According to PBE0@PBE, the ordered Mg₀.₅Zn₀.₅Te (11-20) surface in R3m, No. 160 (slab thickness = 4.4 Å) has a computed direct gap Eg,dir of 4.126 eV. At the WC level, potassium fluoride in Fm-3m, No. 225 (P = 9 GPa) shows a computed direct gap Eg,dir of 7.169 eV. As measured, KF (NaCl structure, Fm-3m) at ambient pressure has a band gap of 11.0 eV (approximate value). At the SCC-DFTB (tight binding) level, elemental silicon (P = 4 GPa) shows a computed direct gap Eg,dir of 1.688 eV. Measurements on Si (Fd-3m) at ambient pressure find a smallest direct gap of 3.4 eV (298 K, at Γ). According to DFT-PBEsol, the (110) surface of Ge2N2O in Cmc21 (4.9 Å film) has a computed direct gap Eg,dir of 2.244 eV. According to hybrid DFT (HSE06), CuPt-ordered In₀.₅Ga₀.₅As in R3m, No. 160 (under biaxial strain of -1.5% in the (0001) plane) has a computed direct gap Eg,dir of 0.560 eV. When In0.5Ga0.5As (alloy, F-43m) is measured, the band gap is 0.72 eV (polycrystal, 300 K, direct, n = 5e16 to 2.5e18 cm-3, photoconductivity). At the PW91+SOC level, CuAu-I Ga₀.₅Al₀.₅As (-3.6% strain along [001], no Poisson relaxation) shows a computed direct gap Eg,dir of 1.080 eV. At the PBE0@PBE level, yttrium sesquioxide in R-3c, No. 167 ((11-20) in-plane biaxial strain of -2.4%, no out-of-plane cell relaxation) shows a computed direct gap Eg,dir of 7.067 eV. Measurements on unstrained Y2O3 (Ia-3) find a band gap of 5.6 eV (approximate). At the GLLB-SC level, a sheet of MoSSe in P-3m1, No. 164 (1 monolayer) shows a computed direct gap Eg,dir of 2.182 eV. At the PBE+D3(BJ) level, monocalcium silicate in R-3c, No. 167 (at the lattice parameters of CaCO₃) shows a computed direct gap Eg,dir of 4.154 eV. According to PBE+D3(BJ), rock-salt baria in Fm-3m, No. 225 has a computed direct gap Eg,dir of 2.012 eV. In experiments on it, the smallest direct gap is 3.98 eV (NaCl type, single crystal, 2 K, direct gap at X point). At the LDA (VWN) level, a sheet of ZrS2 shows a computed direct gap Eg,dir of 1.567 eV. At the DFT-PBEsol level, TiZrBa₂O₆ in P4/mmm, No. 123 (+3% strain along [001], no Poisson relaxation) shows a computed direct gap Eg,dir of 1.962 eV. At the hybrid DFT (HSE06) level, NaPCO in R3m, No. 160 shows a computed direct gap Eg,dir of 4.104 eV. According to DFT-PBEsol, BAlPSb in P3m1, No. 156 has a computed direct gap Eg,dir of 1.115 eV. According to HSE06@PBE, zinc-blende InP in F-43m (+1.5% biaxial strain in the (111) plane, other dimensions held) has a computed direct gap Eg,dir of 1.071 eV. Experimentally, unstrained InP (cubic (-43m), F-43m) has a band gap of 1.35 eV. At the HSE06@PBE level, the (110) surface of chalcopyrite AgGaS2 in I-42d (4.0 Å film) shows a computed direct gap Eg,dir of 3.754 eV. When bulk AgGaS2 (chalcopyrite, I-42d) is measured, the band gap is 2.7 eV (298 K). According to DFT-PBEsol, osmium(IV) sulfide in Pnnm, No. 58 (at the lattice parameters of FeS₂) (remark: doubtful) has a computed direct gap Eg,dir of 1.561 eV. According to hybrid DFT (HSE06), NaInS2 in R-3m has a computed direct gap Eg,dir of 3.078 eV. At the DFT-PBEsol level, ordered Si₀.₅Ge₀.₅O₂ in Cmmm, No. 65 shows a computed direct gap Eg,dir of 3.119 eV. According to HSE06@PBE, ordered Cd₀.₅Zn₀.₅Se in Pmc2₁, No. 26 has a computed direct gap Eg,dir of 1.711 eV. When Cd0.5Zn0.5Se (alloy, F-43m) is measured, the band gap is 2.1 eV (experimental value quoted from Adachi's 2009 compilation). At the hybrid DFT (HSE06) level, AlGaPSb in Pmm2, No. 25 ([010] axis strained uniaxially by -3.6%) shows a computed direct gap Eg,dir of 0.752 eV. At the GW (G0W0@PBEsol) level, zinc-blende ZnS in F-43m, No. 216 shows a computed direct gap Eg,dir of 3.369 eV. Experiment gives it a band gap of 3.6 eV (β, 0 K). According to hybrid DFT (HSE06), TiZrSrBaO₆ in Pmm2, No. 25 ([001] axis strained uniaxially by -1.5%) has a computed direct gap Eg,dir of 3.986 eV. According to DFT-PBE, W₂TeO₉ in Cmmm, No. 65 has a computed direct gap Eg,dir of 1.664 eV. At the GW (G0W0@LDA) level, rock-salt lithium chloride in Fm-3m, No. 225 shows a computed direct gap Eg,dir of 9.062 eV. Measurements on it find a band gap of 9.4 eV. According to PBE0@PBE, ZnBeSe₂ in R3m, No. 160 ((0001) in-plane biaxial strain of +1.5%, no out-of-plane cell relaxation) has a computed direct gap Eg,dir of 4.022 eV. At the RPBE level, ZnLi₆O₄ in P4₂/nmc, No. 137 shows a computed direct gap Eg,dir of 3.455 eV. According to DFT (LDA), ordered In₁.₅Ga₀.₅O₃ in R3, No. 146 (under biaxial strain of -3% in the (0001) plane) has a computed direct gap Eg,dir of 1.504 eV. At the DFT-PBEsol level, CsCl-type CsBr in Pm-3m (at 8 GPa) shows a computed direct gap Eg,dir of 4.101 eV. In experiments on CsBr (CsCl type, Pm-3m) at ambient pressure, the band gap is 7.3 eV (mostly low-temperature values). According to DFT-PBE, ordered Ga₀.₂₅Al₀.₇₅N in I-42m, No. 121 (under biaxial strain of -3% in the (100) plane) has a computed direct gap Eg,dir of 3.249 eV. Measurements on Ga0.25Al0.75N (alloy, wurtzite, P63mc) find a band gap of 5.25 eV (film, 300 K, deep-UV photoluminescence). According to DFT-PBEsol, SnAl₄O₈ in C2/m, No. 12 ((001) in-plane biaxial strain of +1.5%, no out-of-plane cell relaxation) has a computed direct gap Eg,dir of 3.374 eV. According to AM05, gallium monoarsenide (P = 6 GPa) has a computed direct gap Eg,dir of 1.036 eV. In experiments on GaAs (zincblende, F-43m) at ambient pressure, the band gap is 1.43 eV.